Computed values

[r2SCAN] TlSc2PuO8 (Cmmm): avg. Bader charge (Tl) = 1.69 e, avg. Bader charge (Sc) = 2.15 e, avg. Bader charge (Pu) = 2.79 e, avg. Bader charge (O) = -1.10 e
[r2SCAN] CuAgZn5 (P4/mmm): small-sphere absorption in water over the 400–700 nm range = 16 μm²/μm³, small-sphere absorption in water over the 700–1350 nm range = 1.4 μm²/μm³
[r2SCAN+rVV10] AuGaBrCl3 (P1): energy above the convex hull = 61 meV per atom, cohesive energy = 2.93 eV per atom, crystallographic density D_x = 4.43 g cm⁻³, energy of formation including the spin-orbit interaction = -0.872 eV per atom
[r2SCAN+U] Cu7Mn11O24 (P1): V/N = 10.4 Å³ per atom
[r2SCAN] Mg2Ni2AgZn5 (P4/mbm): density of states at the Fermi level = 0.38 per eV per atom
[r2SCAN+D3(BJ)] H2SO4 (C2/c), at 1.5 GPa: wavenumber of the lowest-lying optical phonon at the Brillouin zone centre (negative if imaginary) = 57.65 1/cm
[r2SCAN+rVV10] chalcopyrite AgAlS2: V/N = 21.0 Å³ per atom [measured: volume = 20.80 Å³/atom (diffraction)]
[r2SCAN+U] V2SiO5 (Fddd): bulk modulus B = 200 GPa
[HSE12s] TiRu2Ni3Al4 (P4mm), (110) surface plane, 8.4 Å film (remark: doubtful: it includes the strain energy of another functional's geometry): surface energy = 2.11 J/m^2
[PBEsol] WRu2Ge (P4/mmm) (remark: without LO-TO splitting): ω_max(Γ) = 225 1/cm
[PBEsol] CuNiIn3 (P3m1): average DOS within approximately ±0.2 eV of the Fermi level = 0.218 states/eV per atom, arithmetic mean of the Voigt and Reuss shear moduli = 42.15 GPa, modulus of elasticity (Hill average) = 110.4 GPa, C11 = 138.7 GPa, C12 = 81.71 GPa, C13 = 55.85 GPa
[HSE06] MgScNO (P4/mmm), Cd replacing Sc, 1 in 8: calculated widest band gap in the vicinity of the Fermi level = 2.141 eV, calculated energy of the lowest unoccupied state relative to the highest occupied state = 0.000 eV
[r2SCAN+rVV10] LiYUS4 (Imma): saturation magnetization = 0.13 T, P(E_F) = 100 %
[r2SCAN + SOC] Mg5ZnCl12 (C2/m): valence-band spin-splitting energy = 0.00 meV, k-linear spin-splitting coefficient of the valence band = 0.00 eV Å, conduction-band spin splitting Δ_c = 0.00 meV, SOC-induced spin-splitting parameter α (conduction band) = 0.00 eV Å
[r2SCAN] RbGaCr2O8 (C2/m), at 300 K: cubic-to-harmonic force ratio in percent at classical thermal displacements = 14
[r2SCAN+U] V2(PO4)3 (P-1): m_e* at 10° from [1−10] = 5.8 m_e, m_e* at 6° from [111] = 9.6 m_e, m_e* at 20° from [10−1] = 17 m_e
[r2SCAN shifted to the HSE06 gap] LiPb(CO3)2 (R-3): static refractive index n(0) = 2.27, electronic contribution to the dielectric constant = 5.14, real part of the complex refractive index at 589 nm = 2.58, long-wavelength refractive-index anisotropy = 0.474
[r2SCAN+rVV10] Tl2PdBr3Cl (Amm2): hole effective mass along the a axis = 0.40 m_e, effective mass of holes in the c direction = 0.57 m_e, hole effective mass along [010] = 0.77 m_e
[r2SCAN] Tm2Ru2O7 (Fd-3m): mean Tm Bader volume = 11.9 Å^3, mean Ru Bader volume = 11.0 Å^3, mean O Bader volume = 11.6 Å^3
[HSE06] CeHf3O8 (P-1): net magnetization = 0.00 Bohr magnetons per atom
[r2SCAN+rVV10 shifted to the HSE06 gap] Rb2NaI3 (Immm): static refractive index n(0) = 1.74, electronic contribution to the dielectric constant = 3.04, real part of the complex refractive index at 589 nm = 1.79, long-wavelength refractive-index anisotropy = 0.006, birefringence at 589 nm = 0.007, Abbe's number = 26
[r2SCAN] Ni2PtGe (Cmcm): interband imaginary permittivity ε″ at 3 eV = 10, interband imaginary permittivity ε″ at 5 eV = 8.3
[r2SCAN] Zn2InAl2 (I4/mmm): average DOS within approximately ±0.2 eV of the Fermi level = 0.240 states/eV per atom, direction-averaged Drude plasma frequency = 8.180 eV, ħω_p,ab = 9.195 eV, Drude plasma energy ħω_p along the c axis = 5.624 eV, directionally averaged resistivity–mean free path product = 10.60 10⁻¹⁶ Ω m², bulk resistivity × MFP, basal plane = 8.489 10⁻¹⁶ Ω m²
[TASK] NaAgC2 (P4/mmm), (110) surface plane, 7.9 Å film: conduction band minimum below the vacuum level = 2.50 eV